lead magnesium selenide (PbMgSe₂) (space group Pmmn) by rev-vdW-DF2 → energy of formation -0.80 eV/atom
Ac₄GeSe₃ (space group R-3m) by DFT-r2SCAN → energy of formation -1.89 eV/atom
Tl₃UBr₂Cl₆ (space group C2/m) by r2SCAN+rVV10 → energy of formation -1.47 eV/atom
Y2ScAl2 (space group Immm) by DFT-r2SCAN → energy of formation -0.38 eV/atom
vanadium niobium oxide (VNbO₄) (space group Cmmm) by DFT-r2SCAN → energy of formation -2.82 eV/atom
Sr-Ni compound SrNi (space group Cmcm) by DFT-r2SCAN → energy of formation 0.04 eV/atom
La3RhZn (space group Fmmm) by DFT-r2SCAN → energy of formation -0.46 eV/atom
tantalum lead phosphide (TaPbP) (space group P4/nmm) by r2SCAN+SOC → energy of formation 0.35 eV/atom
Zr-Ag-Al compound Zr₂AgAl (space group P4/mmm) by AM05 → energy of formation -0.31 eV/atom
platinum rhodium telluride (PtRh₂Te₂) (space group Ibam) by DFT-r2SCAN → energy of formation -0.26 eV/atom
Nb₂SeS₂ (space group P2₁/m) by r2SCAN+rVV10 → energy of formation -1.18 eV/atom
strontium platinum silicide (SrPtSi₂) (space group Cmcm) by DFT-r2SCAN → energy of formation -0.83 eV/atom
Cr-Pd-Au compound CrPd₄Au (space group C2/m) by DFT-r2SCAN → energy of formation -0.12 eV/atom
Dion–Jacobson phase CsSr₂Nb₃O₁₀ by r2SCAN+D3(BJ)-ATM → energy of formation -3.10 eV/atom
Au-Cu compound AuCu₃ (space group P6₃/mmc) by DFT-PBEsol → energy of formation -0.04 eV/atom; vs measured: AuCu3 (Pm-3m): formation enthalpy -29 kJ/mol (320 K)
magnesium zinc sulfide (MgZn₃S₄) (space group Pm) by DFT-r2SCAN → energy of formation -1.14 eV/atom
orthorhombic barium bromide (space group Pnma) by BEEF-vdW → energy of formation -2.33 eV/atom; vs measured: formation enthalpy -757.3 kJ/mol, or -2.616 eV/atom (298 K)
Rb₂KFeOF₅ (space group I4mm) by r2SCAN+U → energy of formation -2.61 eV/atom
trinickel boride (space group Cmcm) by DFT-r2SCAN → energy of formation -0.21 eV/atom; vs measured: Ni3B (orthorhombic, Pnma): formation enthalpy -88.9 kJ/mol (298 K)
cobalt neptunium fluoride (CoNpF₆) (space group R-3m) by r2SCAN+U → energy of formation -3.31 eV/atom
barium hafnium molybdenum oxide (Ba₄Hf₂MoO₁₀) (space group I4/mmm), spin polarization neglected by DFT-r2SCAN → energy of formation -3.25 eV/atom
tin sesquiselenide (space group R-3) by MS-B86bl (remark: doubtful: it includes the strain energy of another functional's geometry) → energy of formation -0.28 eV/atom
yttrium platinum bismuth antimonide (Y₂Pt₂BiSb) (space group Pm) by DFT-r2SCAN → energy of formation -1.26 eV/atom
Ag₂GaBS₄ (space group I-4) by DFT-r2SCAN → energy of formation -0.48 eV/atom